Simulation summary

Crystal & Symmetry & System & Functional & Result & experiment \\
\hline
Li$_{4}$Sr$_{3}$Si$_{2}$N$_{6}$ & C2/m & site: Sr1 & an estimate of Ce³⁺'s light (PBEsol ΔSCF and a learned potential's force constants) & estimated Stokes shift of Ce³⁺ 0.17 eV; estimated width of each of Ce³⁺'s two emission bands at 300 K 171 meV & - \\
Bi$_{2}$CuScS$_{5}$ & Cmc2$_{1}$ & electrons & HSE06 with spin–orbit coupling & Seebeck coefficient at 300 K (doping 1e+18 per cm³) -434 μV/K; Seebeck coefficient at 300 K (doping 1e+19 per cm³) -243 μV/K; Seebeck coefficient at 300 K (doping 1e+20 per cm³) -122 μV/K; Seebeck coefficient at 300 K (doping 1e+21 per cm³) -41 μV/K & - \\
Li$_{2}$BiSbSe$_{4}$ & R$\bar{3}$m & - & HSE06 & calculated least direct gap 1.25 eV & - \\
hcp metallic silver & - & (10$\bar{1}$1) surface, 8.8 Å film & r2SCAN & surface energy 1.0 J/m2 & Ag (Fm-3m): mean surface energy = 1.1 J/m² (solid-vapour, at the melting point) \\